Simulation summary

[BLYP] Rh2In2Sn (P-3m1, no. 164): volume = 21.4 Å³ per atom
[DFT (r2SCAN)] Gd2OsIrP2O2 (P-4m2, no. 115): volume = 16.0 Å³ per atom
[DFT (r2SCAN)] RhZnGe (P4/nmm): volume = 14.8 Å³ per atom
[DFT (LDA)] ordered MgTe0.5Se0.5 (P4/mmm, no. 123): volume = 22.4 Å³ per atom
[DFT (r2SCAN)] Sr2CoPtO6 (I4/m, no. 87) (remark: doubtful: it relaxed to a cell whose proportions differ from the given one's by over 8%): volume = 12.0 Å³ per atom
[MS-PBEl] TlSiO3 (P-31m): volume = 15.0 Å³ per atom
[hybrid DFT (HSE06)] YGaSnSi (P4/mmm, no. 123): volume = 21.0 Å³ per atom
[hybrid DFT (HSE06)] In2Te5 (I4/m), -1.5% biaxial strain in the (001) plane: volume = 35.0 Å³ per atom; vs experimental value: unstrained In2Te5 (C2/c): volume = 35.19 Å³/atom (diffraction)